Calculated properties

When monoclinic O9Si2Sr3Zr (space group P21/c, No. 14) is calculated with r2SCAN shifted to the HSE06 gap, the onset of direct absorption at 1 per μm is 6.42 eV, the theoretical onset above band gap is 0.20 eV, the onset of direct absorption at 10 per μm is 6.83 eV, the direct absorption at 589 nm is 0.00 per μm and the efficiency of an ideal solar cell 0.5 μm thick by direct absorption is 0.0 %.
When Pb2HgSnBr8 (space group P2/m) is calculated with r2SCAN+rVV10, the theoretical least direct gap is 1.90 eV and the theoretical band gap with spin-orbit coupling is 1.39 eV.
When Pb5Ge3O11 (space group P3) is calculated with PBE, the elastic constant C33 is 64.7 GPa, the elastic constant C44 is 16.6 GPa and the elastic constant C66 is 18.3 GPa. In experiments on it, the C33 is 93 GPa (298 K, ultrasonic pulse superposition), the C44 is 22.3 GPa (298 K, ultrasonic) and the C66 is 21.1 GPa (298 K, ultrasonic).
When Si on N's site in Ca3VN3 (space group Cmcm) (site 8g at 0.19 0.62 0.25, in the growth that favours it most) is calculated with r2SCAN with HSE06 band edges, the formation energy with Fermi level at valence band top (charge +1) is 2.78 eV, the formation energy with Fermi level at valence band top (charge 0) is 3.11 eV and the formation energy with Fermi level at valence band top (charge -1) is 4.15 eV.
We ran PBEsol on AlB2-type B2Ta (+2.4% biaxial strain parallel to (10-10)) and found that its volume is 9 Å³ per atom. When unstrained B2Ta (P6/mmm) is measured, the volume is 8.93 Å³/atom (diffraction).
When trigonal OPb2Ti6(10-10) (space group P-3m1, No. 164) (TiPb termination above 2 Ti) is calculated with r²SCAN, the surface energy is 1.2 J/m².
When tetragonal BiLaO4 (space group I41/a, No. 88) is calculated with r²SCAN, the hole mass (in the ab plane) is 6.3 m_e and the hole mass (along c) is 2.7 m_e.
When trigonal AgAl5 (space group P-3m1, No. 164) is calculated with r²SCAN, the nearest neighbours (Al–Al) is 2.80 Å and the nearest neighbours (Ag–Al) is 2.81 Å.